Simulation summary

| formula | space group | system | theory | result | expt. |
|---|---|---|---|---|---|
| 2H-MoTe₂ | - | - | r²SCAN+rVV10 | lowest optical phonon at the zone centre (negative if imaginary) 23.61 cm⁻¹; mean lattice thermal conductivity at 300 K 18.27 W/(m K); lattice thermal conductivity across the c axis at 300 K 26.19 W/(m K); lattice thermal conductivity along the c axis at 300 K 2.432 W/(m K); mean lattice thermal conductivity at 300 K with a single isotope of each element 19.55 W/(m K) | thermal conductivity = 19 W/(m K) (single crystal, in the basal plane, 300 K, beam-offset TDTR), thermal conductivity = 2.5 W/(m K) (single crystal, along c, 300 K, TDTR) |
| GaNbF₆ (gallium niobium fluoride) | Fm3̄m | - | SevenNet-0 (machine-learned potential) | lowest optical phonon at the zone centre (negative if imaginary) -59.95 cm⁻¹ | - |
| intermetallic Ni₂Co₃Pd | P6̄m2 | -1% equibiaxial strain in (112̄0) | EAM (force field) | lowest optical phonon at the zone centre (negative if imaginary) 57.30 cm⁻¹ | - |
| intermetallic Lu₂PdAg | P4/mmm | under uniaxial strain of +1.5% in the [110] direction | DFT-r2SCAN | lowest optical phonon at the zone centre (negative if imaginary) 63.77 cm⁻¹ | - |